Simulation summary

Kr in Im-3m, at 2 GPa by SCAN0 => calculated bandgap 9.93 eV [measured: Kr (Fm-3m) at ambient pressure: band gap = 11.59 eV]
ZnTe, aluminum incorporated on the zinc sublattice neighboring the zinc vacancy by HSE06 => association energy for Al(Zn)• + V(Zn)′ -> (Al(Zn)-V(Zn))× (positive = bound) 0.46 eV, association energy for Al(Zn)• + V(Zn)′′ -> (Al(Zn)-V(Zn))′ (positive = bound) 0.70 eV
brownmillerite GaScSr2O5 by r2SCAN+rVV10 => bulk modulus K 126 GPa
Zr(PO4)F in C2/c, electrons by HSE06 with spin–orbit coupling => peak relaxation-time-normalized power factor at 300 K 13 ×10¹⁰ W/(m K² s), peak relaxation-time-normalized power factor at 600 K 24 ×10¹⁰ W/(m K² s), peak relaxation-time-normalized power factor at 900 K 28 ×10¹⁰ W/(m K² s)
bixbyite In2O3 in Ia-3, C on O's site next to Ga on In's site by PBE0 (remark: C_O–Ga_In(+6) may not be converged; C_O(+6) may not be converged) => association energy for C(O)•••••• + Ga(In)× -> (C(O)-Ga(In))•••••• (positive = bound) 1.57 eV
La2In in P63/mmc, (10-12) surface by PBEsol => specific surface energy 0.84 J/m^2
Ti4Mg2CN in P-3m1 by r²SCAN => bulk modulus K 109 GPa
BaRh2Sn2 in Fddd by r²SCAN => V_zz at the Sn nucleus 22.8 ×10²¹ V/m², asymmetry parameter η of the Sn EFG tensor 0.46
Al2GaN3 in Cm by r²SCAN => b-axis hole mass m_h,b 1.4 m_e, effective mass of holes at 10° to the a-axis 2.0 m_e, hole eff. mass (10° from ab-plane normal) 3.2 m_e
SnInAgSe4 in Imma by r2SCAN+rVV10 shifted to the HSE06 gap => index of refraction along a at a wavelength of 589 nm 2.93, refractive index n along [010] at λ = 589 nm 3.17, n (E ∥ c, λ = 589 nm) 3.11
Li3AsSSe3 in Cm by PET-OMat-S (machine-learned potential) => average volume per atom 23.5 Å³/atom
Rb2PuF5 in Pnma by r2SCAN+U => enthalpy of formation -3.59 eV per atom
RhSrO3 in Cmcm by HSE06 => maximum magnitude of the atomic-sphere moment μ(Rh) 0.53 μ_B, maximum magnitude of the atomic-sphere moment μ(O) 0.20 μ_B
rhombohedral Ba3W2O9(11-23) covered by monoclinic ZrSe3(001) by r2SCAN+rVV10 => W_sep 0.256 J/m^2, shortest nearest-neighbour distance across the interface 2.99 Å, interfacial dipole energy -0.171 eV
Pd6RhMg in P4/mmm by r²SCAN => saturation magnetic polarisation J_s 0.26 T, spin polarisation P(E_F) -51 %
IrAgTe4 in P2/m by r2SCAN+rVV10 => bulk modulus K 45 GPa